Calculated properties

Calculations on CsP2 (P2_1/m, no. 11) with DFT (PBEsol) yield a cell volume per atom of 35.5 Å^3/atom.
Calculations on CoMnSe2 (Pc, no. 7) with r2SCAN+rVV10 yield a cell volume per atom of 22.0 Å^3/atom.
Calculations on K2AuAs (Cmme, no. 67) with r2SCAN+rVV10 yield a cell volume per atom of 30.4 Å^3/atom.
With PBE+D3, we obtain for Al4PSb3 (R3m, no. 160) a cell volume per atom of 27.4 Å^3/atom.
With r2SCAN meta-GGA, we obtain for TiNi2Sn (Fm-3m, no. 225) (at 8 gigapascals) a cell volume per atom of 13.4 Å^3/atom. In experiments on TiNi2Sn (Fm-3m) at ambient pressure, the volume is 14.11 Å³/atom (diffraction).
Calculations on MgAuAs (P4/nmm, no. 129) with r2SCAN meta-GGA yield a cell volume per atom of 19.2 Å^3/atom.
With r2SCAN meta-GGA, we obtain for ZrMnCoIr (F-43m, no. 216) a cell volume per atom of 15.4 Å^3/atom.
Calculations on Tc3Pt4B2 (R-3m, no. 166) with DFT (PBEsol) yield a cell volume per atom of 12.7 Å^3/atom.
With r2SCAN meta-GGA, we obtain for BaCdSb (Cmc2_1, no. 36) a cell volume per atom of 34.3 Å^3/atom.
Calculations on brownmillerite Sr2In2O5 with DFT (PBE) yield a cell volume per atom of 16.1 Å^3/atom. Experimentally, it has a volume of 15.46 Å³/atom (diffraction).
Calculations on wurtzite indium nitride (+3% isotropic strain within the (0001) plane) with DFT (PBEsol) yield a cell volume per atom of 15.9 Å^3/atom. Experiment gives unstrained InN (P63mc) a volume of 15.39 Å³/atom (diffraction).
Calculations on rhombohedral yttrium oxyfluoride (R-3m, no. 166) with r2SCAN meta-GGA yield a cell volume per atom of 13.1 Å^3/atom. When YOF (R-3m) is measured, the volume is 13.10 Å³/atom (diffraction).
With r2SCAN meta-GGA, we obtain for Li2BeSi2 (I41/amd) a cell volume per atom of 13.1 Å^3/atom.
Calculations on Sc6InSnC2 (Fm-3m, no. 225) with DFT (PBEsol) yield a cell volume per atom of 18.1 Å^3/atom.
Calculations on CaAuAs (P6_3/mmc, no. 194) with r2SCAN meta-GGA yield a cell volume per atom of 22.4 Å^3/atom.
With r2SCAN meta-GGA, we obtain for ZnIr2Se4 (Fd-3m, no. 227) a cell volume per atom of 20.7 Å^3/atom.
Calculations on Cs2MnCrO4 (Cmc2_1, no. 36) with r2SCAN+rVV10 yield a cell volume per atom of 19.2 Å^3/atom.
Calculations on ZnGa2SiSb4 (I-42m) with HSE06+D3 yield a cell volume per atom of 27.0 Å^3/atom.
With r2SCAN+U, we obtain for ScAlMoO6 (Pbcn) a cell volume per atom of 10.4 Å^3/atom.
With EAM (force field), we obtain for bcc niobium (at 15 gigapascals) a cell volume per atom of 16.7 Å^3/atom. In the lab, Nb (Im-3m) at ambient pressure shows a volume of 18.56 Å³/atom (diffraction).
With MACE-MPA-0 (machine-learned potential), we obtain for TiNbCN (Pmm2, no. 25) a cell volume per atom of 10.9 Å^3/atom.
With MACE-MPA-0 (machine-learned potential), we obtain for SbGaNAs (Pmm2) (remark: doubtful: it relaxed to a cell whose proportions differ from the given one's by over 8%) a cell volume per atom of 20.1 Å^3/atom.
With DFT (PBE), we obtain for Ni2Hf2Ta3O13 (Pm) a cell volume per atom of 14.0 Å^3/atom.
With rev-vdW-DF2, we obtain for Cs2Au2Cl5 (P-1, no. 2) a cell volume per atom of 32.4 Å^3/atom.